compound & symmetry & case & functional & remark & result & measured \\
\hline
ordered CeTa0.5Nb0.5N3 & P21/c & - & DFT (r2SCAN) & - & nearest neighbours (Nb–N) 2.07 Å; nearest neighbours (Ta–N) 2.07 Å; nearest neighbours (Ce–N) 2.31 Å & - \\
As2Mg & I4122 & - & DFT (r2SCAN) & signs depend on the cell's orientation & ions' part of the Pockels coefficient (r41) -0.43 pm/V & - \\
C2H6P2S6 & P21/c & B atom occupying a C lattice site (B(C)) & r2SCAN+rVV10, against HSE06's band edges & - & defect's deepest level, from the nearer band edge 1.27 eV; defect's donor level, below the conduction-band bottom 1.71 eV; dopant acceptor level above the valence-band top 1.27 eV & - \\
Li2O2 & P-62m & H at an interstitial site (H(i)), μ_i fixed by the host's decomposition phases & r2SCAN with HSE06 band edges & further charges may be stable & formation energy with Fermi level in mid gap 0.45 eV & - \\
AgO9P3Sr & P-1 & - & DFT (r2SCAN) & - & energy above hull 0.0 meV/atom; cohesive energy 5.26 eV/atom; density 3.81 g/cm³ & - \\
B2MnMo2 & Immm & - & DFT (r2SCAN) & - & log moment slope with log volume 3.00; hydrostatic bulk modulus 259 GPa & - \\
ZnMo2O5 & P21/c & - & DFT (r2SCAN) & - & formation energy -1.96 eV per atom & - \\
La3Cu3As4 & I-43d & - & DFT (r2SCAN) & - & energy above hull 106 meV/atom; cohesive energy 4.53 eV/atom; density 7.16 g/cm³ & - \\
Cu6HfSi2 & P4/mmm & - & DFT (r2SCAN) & - & elastic constant (C11) 210 GPa; elastic constant (C12) 118 GPa; elastic constant (C13) 146 GPa; elastic constant (C33) 201 GPa; elastic constant (C44) 86.7 GPa; elastic constant (C66) 76.8 GPa & - \\
GaIrTi2 & F-43m & - & DFT (r2SCAN) & - & electrons per atom (filled shells, Ga 4p) 2.7; band centre from the Fermi level (filled shells, Ga 4p) -3.37 eV & - \\
TaMnIr2 & P4/mmm & spins 120° spiral & BLYP & doubtful & energy relative to the parallel start 37.05 meV per Mn atom & - \\
AuGaAl & F-43m & - & DFT (r2SCAN) & - & nearest neighbours (Au–Al) 2.61 Å; nearest neighbours (Au–Ga) 2.61 Å & - \\
Sr5Ca3Te8 & R-3m & - & r2SCAN+rVV10 & - & mean phonon frequency (Sr) 110 cm-1; mean phonon frequency (Ca) 150 cm-1; mean phonon frequency (Te) 91 cm-1 & - \\
CsFO7P2Si & P21 & F on the O site (F(O)), 2a site (0.3, 0.39, 0.41), most favorable growth conditions for the defect & r2SCAN with HSE06 band edges & - & formation energy with Fermi level at valence band top (charge +1) -2.63 eV; formation energy with Fermi level at valence band top (charge 0) 2.22 eV; formation energy with Fermi level at valence band top (charge -1) 5.99 eV & - \\
CaNH & Pnma & - & DFT (r2SCAN) & - & hole mass (along a) 0.30 m_e; hole mass (along b) 1.4 m_e; hole mass (along c) 3.5 m_e & - \\
ordered BaTe0.25Se0.25S0.5 & P2/m & - & r2SCAN+rVV10 & - & energy above hull 29 meV/atom; cohesive energy 4.86 eV/atom; density 4.73 g/cm³; formation energy with spin-orbit coupling -2.322 eV/atom & - \\
CuGa3Y4 & P4/mmm & - & DFT (r2SCAN) & - & shear modulus 40.3 GPa; Young's modulus 102 GPa; Poisson ratio 0.26; density 5.84 g/cm³; hydrostatic bulk modulus 72.0 GPa; universal anisotropy index 0.56 & - \\
Ag2SiP2 & I-42d & - & HSE06 with spin–orbit coupling & - & undoped Seebeck coefficient (300 K) -201 μV/K; undoped Seebeck coefficient (600 K) -142 μV/K; undoped Seebeck coefficient (900 K) -123 μV/K & - \\
Al5GaInN7 & R3m & - & PET-OMAD-S (machine-learned potential) & - & formation energy -1.09 eV per atom & - \\
Ba2O6SrW & C2/m & Ba on the Sr site (Ba(Sr)) & r2SCAN with HSE06 band edges & further charges may be stable & transition level above valence band (+1/0) 1.16 eV; transition level below conduction band (+1/0) 3.14 eV & - \\
O5SiV2 & Fddd & temperature: 300 K & r2SCAN+U & - & median free path (heat carriers) 19 nm; median speed (heat carriers) 4.0 km/s; median lifetime (heat carriers) 4.5 ps & - \\
ordered Hf0.5Zr0.5GeO4 & I-4m2 & CB electrons & HSE06 with spin–orbit coupling & - & highest power factor over relaxation time (300 K) 4.7 ×10¹⁰ W/(m K² s); highest power factor over relaxation time (600 K) 13 ×10¹⁰ W/(m K² s); highest power factor over relaxation time (900 K) 23 ×10¹⁰ W/(m K² s) & - \\
KAg2FeV2O8 & P-3 & - & r2SCAN+U & - & energy above hull 0.0 meV/atom; density 4.75 g/cm³ & - \\
NbSi & Cmcm & - & DFT (r2SCAN) & - & calculated band gap 0.00 eV & - \\
SbSe & P-3m1 & - & G0W0 from HSE06 with spin-orbit coupling & - & inversion energy by G0W0 (negative if inverted) -0.14 eV; margin of the class by G0W0 0.14 eV; lasting inversion energy by G0W0 -0.14 eV & - \\
YRhSb2 & P4/nmm & - & DFT (r2SCAN) & - & magnetisation 0.048 T; spin polarisation at Fermi level 13 % & - \\
Gd11Y5O24 & C2 & - & r2SCAN and HSE06 & signs depend on the cell's orientation & piezoelectric strain coefficient (d34) 0.1 pC/N; piezoelectric strain coefficient (d36) 0.0 pC/N & - \\
AlNb2Ni3 & P63/mmc & - & DFT (r2SCAN) & - & field gradient Vzz (Nb) -0.29 ×10²¹ V/m²; field gradient's asymmetry (Nb) 0.00; quadrupole coupling size (Nb) 2.23 MHz; highest NQR line (Nb) 0.372 MHz; field gradient Vzz (Ni) 1.23 ×10²¹ V/m²; field gradient's asymmetry (Ni) 0.89 & - \\
4H-AlN & - & CB electrons & r2SCAN with spin–orbit coupling & - & Seebeck coefficient at 300 K (doping 1e+18 per cm³) -484 μV/K; Seebeck coefficient at 300 K (doping 1e+19 per cm³) -289 μV/K; Seebeck coefficient at 300 K (doping 1e+20 per cm³) -116 μV/K; Seebeck coefficient at 300 K (doping 1e+21 per cm³) -35 μV/K & - \\
RuO2 & P42/mnm & O 1s core level, reference: IrO2, in space group 136 & DFT (r2SCAN) & - & binding energy from the Fermi level 529.26 eV; binding energy shift -0.74 eV; initial state part of the shift -0.69 eV; screening part of the shift -0.05 eV & - \\
SiZr2 & P-62m & - & DFT (r2SCAN) & - & volume 19.8 Å³ per atom & SiZr2 (I4/mcm): volume = 19.39 Å³/atom (diffraction) \\
BiGaMgS4 & Imma & - & r2SCAN shifted to the HSE06 gap & - & calculated onset above band gap 1.39 eV; onset of direct absorption at 10 per μm 2.50 eV; direct absorption at 589 nm 2.1 per μm; efficiency of an ideal solar cell 0.5 μm thick by direct absorption 4.0 % & - \\